crystal; symmetry; system; functional; remark; result; measured
ZnB₁₂O₁₄(OH)₁₀; P2₁/c; -; HSE06+D3; -; calculated minimum direct band gap 7.94 eV; -
Ca₄BiI₅; C2/m; -; hybrid DFT (HSE06); -; "calculated minimum direct band gap 2.01 eV; calculated band gap including spin-orbit coupling 1.68 eV; calculated lowest direct energy gap with spin–orbit effects 1.76 eV"; -
CoAsTe; P2₁/c; -; hybrid DFT (HSE06); -; "calculated minimum direct band gap 0.60 eV; calculated band gap including spin-orbit coupling 0.08 eV; calculated lowest direct energy gap with spin–orbit effects 0.62 eV"; -
C₃₄H₂₀; C2; -; r2SCAN+rVV10; -; calculated minimum direct band gap 2.29 eV; -
Na₅GaGe₂; P2₁/m; -; hybrid DFT (HSE06); -; "calculated minimum direct band gap 1.00 eV; calculated band gap including spin-orbit coupling 0.37 eV"; -
Cs₂BeTiS₄; Fddd; -; hybrid DFT (HSE06); -; "calculated minimum direct band gap 3.20 eV; calculated band gap including spin-orbit coupling 3.20 eV"; -
Sn₃SbF₉; Pbcm; -; DFT (r2SCAN); -; "calculated minimum direct band gap 3.90 eV; calculated band gap including spin-orbit coupling 3.88 eV"; -
alpha-SnSe; Pnma; on the r2SCAN+rVV10 structure; G₀W₀@PBE; -; calculated minimum direct band gap 1.34 eV; smallest direct gap = 1.05 eV (orthorhombic layered Pmcn, 300 K, polarised white-light reflection/transmission)
SrBiMnSbO6; Pc; -; hybrid DFT (HSE06); -; "calculated minimum direct band gap 3.74 eV; calculated band gap including spin-orbit coupling 3.23 eV"; -
BaCa₂PbCl₈; P2/m; -; hybrid DFT (HSE06); -; "calculated minimum direct band gap 5.39 eV; calculated band gap including spin-orbit coupling 4.49 eV; calculated lowest direct energy gap with spin–orbit effects 4.56 eV"; -
KBS₂O₈; P4/ncc; -; hybrid DFT (HSE06); -; "calculated minimum direct band gap 8.53 eV; calculated band gap including spin-orbit coupling 8.53 eV"; -
K₂NbF₇; P2₁/c; -; DFT (r2SCAN); -; calculated minimum direct band gap 5.44 eV; -
ErCl₃; C2/m; -; AM05; "it relaxed far from the starting structure; 4f levels left out"; calculated minimum direct band gap 5.37 eV; -
C₈H₁₇ClF₂N₃O₂P; P-1; -; hybrid DFT (HSE06); -; "calculated minimum direct band gap 5.34 eV; calculated band gap including spin-orbit coupling 5.34 eV"; -
Ba3Sc2O6; I4/mmm; -; DFT (r2SCAN); -; calculated minimum direct band gap 2.41 eV; -
BaY₃F₁₁; P-1; -; hybrid DFT (HSE06); -; "calculated minimum direct band gap 9.51 eV; calculated band gap including spin-orbit coupling 9.49 eV"; -
Sr₂Cu₂PuS₅; C2/m; -; hybrid DFT (HSE06); -; calculated minimum direct band gap 1.06 eV; -
Y2NiTiO6; R3; -; r2SCAN+U; -; calculated minimum direct band gap 3.64 eV; -
MgSO₃·5H₂O; P1; -; hybrid DFT (HSE06); -; calculated minimum direct band gap 6.68 eV; -
TeSe; Fddd; -; hybrid DFT (HSE06); -; "calculated minimum direct band gap 1.29 eV; calculated band gap including spin-orbit coupling 1.12 eV; calculated lowest direct energy gap with spin–orbit effects 1.26 eV"; Se0.5Te0.5 (alloy, P3121): optical gap = 0.75 eV (approximate, nominal composition, optical absorption)
NaTlSrF₆; P-31c; -; hybrid DFT (HSE06); -; "calculated minimum direct band gap 5.77 eV; calculated band gap including spin-orbit coupling 5.74 eV; calculated lowest direct energy gap with spin–orbit effects 5.74 eV"; -
C₁₀H₄N₂S₂; P-1; -; hybrid DFT (HSE06); -; "calculated minimum direct band gap 2.77 eV; calculated band gap including spin-orbit coupling 2.37 eV"; -
TlAgFeCl₅; C2/c; -; r2SCAN+U+rVV10; -; "calculated minimum direct band gap 1.04 eV; calculated band gap including spin-orbit coupling 1.02 eV"; -